Computed values

orthorhombic Rb2CuBr2Cl2 in Cmce, #64
functional: r2SCAN+rVV10
entropy of lattice vibrations at 50 K: 58.1 J/(mol K)
entropy of lattice vibrations at 100 K: 137.9 J/(mol K)
entropy of lattice vibrations at 200 K: 243.6 J/(mol K)
entropy of lattice vibrations at 298 K: 310.1 J/(mol K)
entropy of lattice vibrations at 600 K: 429.8 J/(mol K)
entropy of lattice vibrations at 1000 K: 518.7 J/(mol K)

delafossite CuGaO2 in R-3m
functional: r2SCAN
300 K volume: 11.01 Å3/atom
crystal density (300 K): 6.23 g/cc
static bulk modulus: 166 GPa
modulus of hydrostatic compression at a temperature of 0 K: 162 GPa
modulus of hydrostatic compression at a temperature of 300 K: 160 GPa
constant-pressure heat capacity at 300 K: 77.6 J/(mol K)
experimental value: volume = 11.32 Å³/atom (diffraction), density = 6.034 g/cm³ (X-ray), bulk modulus = 202 GPa (delafossite, powder)

rhombohedral La2Cu15Ag2 in R-3m, #166
functional: r2SCAN
energy above the hull (EAH): 45 meV atom⁻¹
E_coh: 3.86 eV per atom
DOS at E_F: 0.53 per eV per atom
band value of the electronic specific heat coefficient: 23.6 mJ/(mol K²)
density: 8.65 g/cc

rhombohedral Ni3AuSi6 in R-3m, #166
functional: r2SCAN
energy above the hull (EAH): 0.0 meV atom⁻¹
E_coh: 4.88 eV per atom
DOS at E_F: 0.15 per eV per atom
band value of the electronic specific heat coefficient: 3.5 mJ/(mol K²)
density: 6.59 g/cc
energy of formation including the spin-orbit interaction: -0.341 eV per atom